Calculations on BaLaIr4Ge4 (space group P4/mmm, tetragonal) with r²SCAN yield a formation energy of -0.8 eV per atom. Calculations on ScAl3F12 (space group R-3c, rhombohedral) (ion: F, by: vacancy, directions: 3) with r2SCAN (on a learned potential's structures, which DFT didn't relax again where its forces were small, with any size correction from that potential's own relaxations) yield a migration barrier for F by vacancies in all three directions of 0.52 eV. With HSE06, we obtain for Ba2PbBi2 (space group Cmc21, orthorhombic) a formation energy of -0.8 eV per atom. With r²SCAN, we obtain for ScMg2Rh (space group I4/mmm, tetragonal) a width of hyperbolic range of 0.00 eV and a mean interband ε2 from 800 to 2500 nm of 47. Calculations on C7H7ClCuN (space group P21/c, monoclinic) with r2SCAN+rVV10 yield a computed layer band gap of 2.21 eV and a computed layer least direct gap of 2.24 eV. Calculations on CaYPtCu (space group Amm2, orthorhombic) with r²SCAN yield a field gradient Vzz (Ca) of -1.11 ×10²¹ V/m², a field gradient's asymmetry (Ca) of 0.05, a quadrupole coupling size (Ca) of 1.09 MHz, a highest NQR line (Ca) of 0.234 MHz, a field gradient Vzz (Y) of 5.68 ×10²¹ V/m² and a field gradient's asymmetry (Y) of 0.87. Calculations on SmZnAsO (space group P4/nmm, tetragonal) with G0W0@r2SCAN (remark: 4f levels left out) yield a least direct gap by G0W0 from r2SCAN of 1.96 eV and an excess of the least direct gap over the band gap by G0W0 from r2SCAN of 0.02 eV. Experiment gives it a band gap of 1.9 eV (optical). Calculations on Ru2Ni4AlGe5 (space group I4/mmm) with GGA-PBEsol yield a transverse speed of sound in a polycrystal of 2.398 km/s and an elastic Debye temperature of 345.5 K. With r²SCAN, we obtain for Ga4Al3As7 (space group R3, rhombohedral) (at p = 6 GPa) a hole mass (harmonic mean over directions) of 0.213 m_e. Calculations on orthorhombic InVO4 (+3% biaxial strain in (001), no Poisson relaxation) with HSE06+BSE yield a binding energy of the lowest direct exciton of 1.154 eV, an energy of the lowest bright exciton of 3.789 eV and a refractive index at 589 nm with excitons of 2.074. With GGA-PBEsol, we obtain for AgAlSe2 (space group P3m1, trigonal) (+0.5% [1-100] uniaxial strain) a lowest optical phonon at the zone centre (negative if imaginary) of 52.15 cm⁻¹. With LDA, we obtain for Hf2N2Se (space group P63/mmc, hexagonal) a volume of 14 Å³ per atom. Calculations on HgF2 (space group Fm-3m, cubic) with r2SCAN-L yield a lattice constant a of 5.579 Å. In the lab, it shows a = 5.55 Å (fluorite type (C1)). With vdW-DF3-opt2, we obtain for hexagonal close-packed Tm an isotropic shear modulus of 32.0 GPa, an isotropic Young's modulus of 78.8 GPa, an isotropic Poisson's ratio of 0.231, an elastic constant C11 of 91.3 GPa, an elastic constant C12 of 27.9 GPa and an elastic constant C13 of 25.8 GPa. Measurements on Tm (P63/mmc) find a shear modulus of 30.5 GPa (CRC handbook value), a Young's modulus of 74 GPa (CRC handbook value), a Poisson's ratio of 0.213 (hcp), a C11 of 92.5 GPa (ultrasonic velocities at room temperature) and a C12 of 33.5 GPa (ultrasonic velocities at room temperature). With r²SCAN, we obtain for HfCo7 (space group P4/mmm, tetragonal) a permittivity at 633 nm (ε1) of -4.1 and a permittivity at 633 nm (ε2) of 30. Calculations on HfCoRh4Zn2 (space group P4/mmm) with r²SCAN yield a field gradient Vzz (Hf) of 0.05 ×10²¹ V/m², a field gradient's asymmetry (Hf) of 0.00, a quadrupole coupling size (Hf) of 4.19 MHz, a highest NQR line (Hf) of 0.897 MHz, a field gradient Vzz (Co) of 3.95 ×10²¹ V/m² and a field gradient's asymmetry (Co) of 0.00.